First-principles data

formula & space group & case & theory & result & observed \\
\hline
CuBr & P63mc & - & PBEsol & lowest optical phonon at the zone centre (negative if imaginary) 37.17 cm⁻¹; mean linear thermal expansion coefficient at 300 K 10.80 10⁻⁶/K; thermal expansion coefficient along the c axis at 300 K 9.876 10⁻⁶/K; mean Grüneisen parameter at 300 K 0.955; heat capacity at constant pressure at 300 K 48.78 J/(mol K); entropy at 298.15 K 88.00 J/(mol K) & CuBr (F-43m): linear thermal expansion coefficient = 19 10⁻⁶/K (293 to 423 K); CuBr (cubic, F-43m): standard entropy = 96.1 J/(mol K) (298 K); CuBr (zincblende, F-43m): linear thermal expansion coefficient = 19 10⁻⁶/K (298 K), heat capacity = 54.74 J/(mol K) (298 K) \\
alpha-NaCoO$_{2}$ & - & - & PBEsol & mean linear thermal expansion coefficient at 300 K 10.11 10⁻⁶/K; mean Grüneisen parameter at 300 K 1.364; heat capacity at constant pressure at 300 K 75.48 J/(mol K); entropy at 298.15 K 60.24 J/(mol K) & linear thermal expansion coefficient = 17.1 10⁻⁶/K (O3-type layered, powder, along c, 300 K, temperature-dependent synchrotron XRD) \\
Nb & Im-3m & - & PET-OMAD-S (machine-learned potential) & mean linear thermal expansion coefficient at 300 K 8.298 10⁻⁶/K; mean Grüneisen parameter at 300 K 1.614; heat capacity at constant pressure at 300 K 24.30 J/(mol K); entropy at 298.15 K 37.41 J/(mol K) & linear thermal expansion coefficient = 7.1 10⁻⁶/K (bcc, 291 to 373 K), Grüneisen parameter = 1.59 (bcc), heat capacity = 24.89 J/(mol K) (298.15 K), standard entropy = 36.4 J/(mol K) (298.15 K, evaluated compilation) \\
In$_{4}$AsN$_{3}$ & P$\bar{4}$3m & - & PET-OMAD-S (machine-learned potential) & mean linear thermal expansion coefficient at 300 K 4.367 10⁻⁶/K; mean Grüneisen parameter at 300 K 0.687; heat capacity at constant pressure at 300 K 170.40 J/(mol K); entropy at 298.15 K 221.84 J/(mol K) & - \\
zinc-blende AlSb & - & under 2 GPa & PBEsol & mean Grüneisen parameter at 300 K 0.310; heat capacity at constant pressure at 300 K 45.24 J/(mol K); entropy at 298.15 K 66.08 J/(mol K) & AlSb (F-43m) at ambient pressure: Grüneisen parameter = 0.6 (high-temperature value, thermal expansion), heat capacity = 47 J/(mol K) (298 K); AlSb (zincblende, F-43m) at ambient pressure: standard entropy = 65 J/(mol K) (298.15 K) \\
TbTl & P4/mmm & - & PBEsol, quasi-harmonic to first order, at constant pressure, with the electrons' part, if any & heat capacity at constant pressure at 300 K by PBEsol 51.8 J/(mol K) & - \\
B20 PtAl & P2$_{1}$3 & under 5 GPa & PET-OMAD-S (machine-learned potential) & lowest optical phonon at the zone centre (negative if imaginary) 97.43 cm⁻¹; mean linear thermal expansion coefficient at 300 K 9.296 10⁻⁶/K; mean Grüneisen parameter at 300 K 2.175; heat capacity at constant pressure at 300 K 45.98 J/(mol K); entropy at 298.15 K 60.38 J/(mol K) & - \\
Rb$_{3}$CuC$_{4}$ & R$\bar{3}$m & - & a learned potential, harmonic, at constant volume, on a structure that the potential relaxed and DFT didn't & harmonic heat capacity at 298 K by a learned potential 168.0 J/(mol K) & - \\